{"formula": "ordered Si0.5Ge0.5", "sg": "P3m1, trigonal", "case": "+1.5% biaxial strain in the (0001) plane", "xc": "r2SCAN meta-GGA", "remark": "without LO-TO splitting", "maximum zone-center phonon frequency (no LO-TO splitting) [1/cm]": 410, "experiment": "Si0.5Ge0.5 (diamond-type random alloy, Fd-3m): highest zone-centre phonon = 490 cm⁻¹ (film, 300 K, Raman scattering)"}
{"formula": "N4Th3", "sg": "R-3m, rhombohedral", "xc": "r2SCAN meta-GGA", "remark": "without LO-TO splitting", "maximum zone-center phonon frequency (no LO-TO splitting) [1/cm]": 542}
{"formula": "N2STi2", "sg": "Cmc2_1, orthorhombic", "xc": "DFT (PBEsol)", "remark": "without LO-TO splitting", "maximum zone-center phonon frequency (no LO-TO splitting) [1/cm]": 775}
{"formula": "AlIrRhTa", "sg": "Pmmm, orthorhombic", "xc": "HSE06 hybrid DFT", "remark": "without LO-TO splitting", "maximum zone-center phonon frequency (no LO-TO splitting) [1/cm]": 322}
{"formula": "BeS", "sg": "F-43m, cubic", "case": "on the lattice of BeSe", "xc": "r2SCAN meta-GGA", "remark": "without LO-TO splitting", "maximum zone-center phonon frequency (no LO-TO splitting) [1/cm]": 424}
{"formula": "PTa", "sg": "I4_1md, tetragonal", "xc": "SG4", "remark": "without LO-TO splitting", "maximum zone-center phonon frequency (no LO-TO splitting) [1/cm]": 410, "experiment": "highest zone-centre phonon = 411 cm⁻¹ (single crystal, Raman at room temperature)"}
{"formula": "NiPd5", "sg": "P4/mmm, tetragonal", "xc": "HSE06 hybrid DFT", "remark": "doubtful: the run may have ended in a false, metastable or unconverged electronic or spin state; without LO-TO splitting", "maximum zone-center phonon frequency (no LO-TO splitting) [1/cm]": 232}
{"formula": "Cs2HgPo2", "sg": "C2/m", "case": "+1.5% uniaxial strain along [001], other dimensions held", "xc": "DFT (PBEsol)", "remark": "without LO-TO splitting", "maximum zone-center phonon frequency (no LO-TO splitting) [1/cm]": 171}
{"formula": "CaO8PdV2", "sg": "P-3, trigonal", "case": "on the lattice of BaV2PdO8", "xc": "DFT (PBEsol)", "remark": "without LO-TO splitting", "maximum zone-center phonon frequency (no LO-TO splitting) [1/cm]": 924}
{"formula": "AuNbTi", "sg": "P4/nmm, tetragonal", "case": "at 16 GPa", "xc": "DFT (PBEsol)", "remark": "without LO-TO splitting", "maximum zone-center phonon frequency (no LO-TO splitting) [1/cm]": 280}
{"formula": "ZnAt2", "sg": "I-42d", "xc": "HISS", "remark": "without LO-TO splitting", "maximum zone-center phonon frequency (no LO-TO splitting) [1/cm]": 168}
{"formula": "Ga6BAs7", "sg": "R3m", "xc": "PET-MAD-S 1.6 (machine-learned potential)", "remark": "without LO-TO splitting", "maximum zone-center phonon frequency (no LO-TO splitting) [1/cm]": 621}
{"formula": "LiYMo3O8", "sg": "P3m1", "xc": "r2SCAN+U", "remark": "without LO-TO splitting", "maximum zone-center phonon frequency (no LO-TO splitting) [1/cm]": 783}
{"formula": "SbN2F5", "sg": "Immm", "xc": "r2SCAN+rVV10", "remark": "without LO-TO splitting", "maximum zone-center phonon frequency (no LO-TO splitting) [1/cm]": 2414}
{"formula": "Cd2HgZnS4", "sg": "R3m", "case": "+2% uniaxial strain along [1-100]", "xc": "r2SCAN meta-GGA", "remark": "without LO-TO splitting", "maximum zone-center phonon frequency (no LO-TO splitting) [1/cm]": 321}
{"formula": "Ag3SSe3V", "sg": "R3m, rhombohedral", "xc": "r2SCAN+rVV10", "remark": "without LO-TO splitting", "maximum zone-center phonon frequency (no LO-TO splitting) [1/cm]": 396}
{"formula": "C4HClN2S2", "sg": "P2_1/c, monoclinic", "case": "at 1 GPa", "xc": "r2SCAN+D3(BJ)", "remark": "without LO-TO splitting", "maximum zone-center phonon frequency (no LO-TO splitting) [1/cm]": 3171}
{"formula": "VNbWC3", "sg": "I4mm", "case": "+1% uniaxial strain along [100]", "xc": "PET-MAD-S 1.6 (machine-learned potential)", "remark": "without LO-TO splitting", "maximum zone-center phonon frequency (no LO-TO splitting) [1/cm]": 723}
{"formula": "HgMn3S2Se2", "sg": "R3m, rhombohedral", "xc": "r2SCAN meta-GGA", "remark": "not the ground state; without LO-TO splitting", "maximum zone-center phonon frequency (no LO-TO splitting) [1/cm]": 308}
{"formula": "AgAuCu2", "sg": "P4/mmm, tetragonal", "xc": "EAM (force field)", "remark": "without LO-TO splitting", "maximum zone-center phonon frequency (no LO-TO splitting) [1/cm]": 209}
{"formula": "Li5NiTi2", "sg": "I4/mmm, tetragonal", "xc": "HSE06 hybrid DFT", "remark": "without LO-TO splitting", "maximum zone-center phonon frequency (no LO-TO splitting) [1/cm]": 443}
{"formula": "Al5As3N2", "sg": "Imm2, orthorhombic", "case": "on the lattice of Ga5N2As3", "xc": "DFT (PBEsol)", "remark": "without LO-TO splitting", "maximum zone-center phonon frequency (no LO-TO splitting) [1/cm]": 660}
{"formula": "RbScIn2I6", "sg": "R3", "xc": "PET-MAD-S 1.6 (machine-learned potential)", "remark": "without LO-TO splitting", "maximum zone-center phonon frequency (no LO-TO splitting) [1/cm]": 183}
{"formula": "CdSe", "sg": "P4_2/mnm, tetragonal", "xc": "DFT (PBEsol)", "remark": "without LO-TO splitting", "maximum zone-center phonon frequency (no LO-TO splitting) [1/cm]": 196}
{"formula": "Au2CuNiSn2", "sg": "Immm, orthorhombic", "case": "at 16 GPa", "xc": "PET-OMat-S (machine-learned potential)", "remark": "without LO-TO splitting", "maximum zone-center phonon frequency (no LO-TO splitting) [1/cm]": 231}
{"formula": "CuSn2", "sg": "I4/mcm, tetragonal", "xc": "PET-OMAD-S (machine-learned potential)", "remark": "without LO-TO splitting", "maximum zone-center phonon frequency (no LO-TO splitting) [1/cm]": 142}
{"formula": "NbRhSn", "sg": "F-43m", "xc": "HSE06 hybrid DFT", "remark": "without LO-TO splitting", "maximum zone-center phonon frequency (no LO-TO splitting) [1/cm]": 227}
{"formula": "CoSiZr", "sg": "P6_3mc, hexagonal", "xc": "PET-OMat-S (machine-learned potential)", "remark": "without LO-TO splitting", "maximum zone-center phonon frequency (no LO-TO splitting) [1/cm]": 360}
{"formula": "AgCu4Ti", "sg": "F-43m, cubic", "xc": "HSE06 hybrid DFT", "remark": "without LO-TO splitting", "maximum zone-center phonon frequency (no LO-TO splitting) [1/cm]": 341}
{"formula": "Ag2GeTeO6", "sg": "P-31c", "xc": "r2SCAN meta-GGA", "remark": "without LO-TO splitting", "maximum zone-center phonon frequency (no LO-TO splitting) [1/cm]": 694}
{"formula": "Cs2ZrBr5I", "sg": "I4mm", "case": "-0.8% biaxial strain in the (100) plane", "xc": "DFT (PBEsol)", "remark": "without LO-TO splitting", "maximum zone-center phonon frequency (no LO-TO splitting) [1/cm]": 226}
{"formula": "FeMnSnV", "sg": "F-43m, cubic", "case": "on the lattice of TaMnFeSn", "xc": "r2SCAN meta-GGA", "remark": "doubtful: the cells may be in different spin or electronic states, so their differences needn't come from the stated change; without LO-TO splitting", "maximum zone-center phonon frequency (no LO-TO splitting) [1/cm]": 246}